How well do first-principles methods describe Ag (Fm-3m)?

### Poisson's ratio
| source | value | notes |
|---|---|---|
| revPBE | 0.357 | calculated |
| BLYP | 0.384 | calculated |
| revPBE+D3 | 0.349 | calculated |
| vdW-DF2 | 0.385 | calculated |
| LDA | 0.372 | calculated |
| PBE+rVV10L | 0.362 | calculated |
| r²SCAN | 0.369 | calculated |
| GGA-PBE | 0.362 | calculated |
| vdW-DF3-opt2 | 0.367 | calculated |
| MS2 | 0.362 | calculated |
| PBE+SOC | 0.365 | calculated |
| GGA-PBEsol | 0.365 | calculated |
| rSCAN | 0.367 | calculated |
| HSE | 0.353 | calculated |
| experiment | 0.38 | fcc |

### C11
| source | value | notes |
|---|---|---|
| MACE-MPA-0 (machine-learned potential) | 100.3 GPa | calculated |
| GGA-PBEsol | 144 GPa | calculated |
| rSCAN | 127.6 GPa | calculated |
| SevenNet-l3i5 (machine-learned potential) | 111.1 GPa | calculated |
| r2SCANh | 119 GPa | calculated |
| r²SCAN | 125.4 GPa | calculated |
| HSEsol | 130 GPa | calculated |
| LDA | 165 GPa | calculated |
| vdW-DF2 | 73.3 GPa | calculated |
| r2SCAN+rVV10 | 136.6 GPa | calculated |
| PW91 | 112 GPa | calculated |
| GGA-PBE | 111.2 GPa | calculated |
| HSE06+D3 | 141 GPa | calculated |
| MS2 | 144 GPa | calculated |
| experiment | 124 GPa | single crystal, 300 K |
| experiment | 119 GPa | single crystal |

### Mean speed of sound
| source | value | notes |
|---|---|---|
| r²SCAN | 1.9 km/s | calculated |
| experiment | 1.817 km/s | Debye average of CRC Handbook measured speeds |

### Melting point
| source | value | notes |
|---|---|---|
| GGA-PBEsol | 1197 K | calculated |
| r²SCAN | 1000 K | calculated |
| experiment | 1234 K | fcc |
| experiment | 960.8 °C, or 1233.9 K | ccp |
| experiment | 1235 K | CRC Handbook value |
| experiment | 960.5 °C, or 1233.7 K | fcc, in vacuum or in graphite crucible |

### Shear modulus
| source | value | notes |
|---|---|---|
| GGA-PBEsol | 35.14 GPa | calculated |
| LAK | 26.26 GPa | calculated |
| HSE | 26.1 GPa | calculated |
| r2SCAN+D3(BJ) | 33.77 GPa | calculated |
| PBE+D3 | 35.1 GPa | calculated |
| MS2 | 36 GPa | calculated |
| vdW-DF-cx | 34.5 GPa | calculated |
| PBE+SOC | 26.99 GPa | calculated |
| r²SCAN | 29.77 GPa | calculated |
| BEEF-vdW | 23.8 GPa | calculated |
| optB86b-vdW | 32.08 GPa | calculated |
| r2SCAN+D3 | 33 GPa | calculated |
| LDA | 38.43 GPa | calculated |
| rVV10 | 26.51 GPa | calculated |
| experiment | 28 GPa | approximate |
| experiment | 29 GPa | fcc |
| experiment | 29.5 GPa | - |

### Debye temperature
| source | value | notes |
|---|---|---|
| OFR2 | 224 K | calculated |
| GGA-PBE | 212.6 K | calculated |
| MACE-MPA-0 (machine-learned potential) | 207.6 K | calculated |
| PW91 | 210.6 K | calculated |
| HSE | 207 K | calculated |
| MS2 | 237 K | calculated |
| PBE+D3 | 234 K | calculated |
| GGA-PBEsol | 237.5 K | calculated |
| LAK | 183 K | calculated |
| LDA | 247.2 K | calculated |
| EAM (force field) | 219.9 K | calculated |
| vdW-DF3-opt2 | 221 K | calculated |
| PET-OMat-S (machine-learned potential) | 189.9 K | calculated |
| CHGNet 0.3.0 (machine-learned potential) | 167.1 K | calculated |
| experiment | 227 K | from the heat capacity |

### C44
| source | value | notes |
|---|---|---|
| PET-MAD-S 1.6 (machine-learned potential) | 43.4 GPa | calculated |
| rSCAN | 47.14 GPa | calculated |
| rev-vdW-DF2 | 46.2 GPa | calculated |
| BEEF-vdW | 36.1 GPa | calculated |
| r2SCAN+D4 | 48.5 GPa | calculated |
| GGA-PBEsol | 53.58 GPa | calculated |
| HSE06+D3 | 61.3 GPa | calculated |
| OFR2 | 48.7 GPa | calculated |
| r²SCAN | 45.56 GPa | calculated |
| revPBE+D3(BJ) | 60.83 GPa | calculated |
| PBE+D3 | 53.7 GPa | calculated |
| GGA-PBE | 41.99 GPa | calculated |
| AM05 | 54.3 GPa | calculated |
| LDA | 59.01 GPa | calculated |
| experiment | 46.1 GPa | A1, single crystal, 298 K, adiabatic |
| experiment | 45.3 GPa | single crystal, 298 K |
| experiment | 46 GPa | cubic, single crystal, 298 K |

### Electron-phonon coupling
| source | value | notes |
|---|---|---|
| r²SCAN | 0.14 | calculated |
| GGA-PBEsol | 0.122 | calculated |
| experiment | 0.1 | empirical, from tunnelling, Tc and specific heat |
| experiment | 0.11 | tunnelling |
| experiment | 0.13 | recommended thermodynamic lambda |

### C12
| source | value | notes |
|---|---|---|
| PET-OMat-S (machine-learned potential) | 79.88 GPa | calculated |
| HSE06+D3 | 104 GPa | calculated |
| BEEF-vdW | 65.6 GPa | calculated |
| vdW-DF3-opt2 | 95.3 GPa | calculated |
| PBE+SOC | 82.96 GPa | calculated |
| vdW-DF2 | 56.1 GPa | calculated |
| LDA | 125.1 GPa | calculated |
| PBE+D3(BJ) | 99.79 GPa | calculated |
| HSEsol | 97.8 GPa | calculated |
| GGA-PBE | 81.55 GPa | calculated |
| HSE | 77.4 GPa | calculated |
| GGA-PBEsol | 106.7 GPa | calculated |
| rSCAN | 94.91 GPa | calculated |
| r²SCAN | 93.54 GPa | calculated |
| experiment | 94 GPa | fcc, single crystal |
| experiment | 89.4 GPa | single crystal |

### Entropy at 300 K
| source | value | notes |
|---|---|---|
| PET-OMAD-S (machine-learned potential) | 40.65 J/(K mol Ag) | calculated |
| GGA-PBEsol | 41.27 J/(K mol Ag) | calculated |
| LDA | 40.12 J/(K mol Ag) | calculated |
| GGA-PBE | 44.26 J/(K mol Ag) | calculated |
| experiment | 42.55 J/(mol K) | standard entropy, native silver, 298 K |
| experiment | 42.6 J/(mol K) | standard entropy, fcc, 298 K |
| experiment | 42.68 J/(mol K) | standard entropy, fcc, 298.15 K, annealed |
| experiment | 43 J/(mol K) | standard entropy, cubic, 298 K |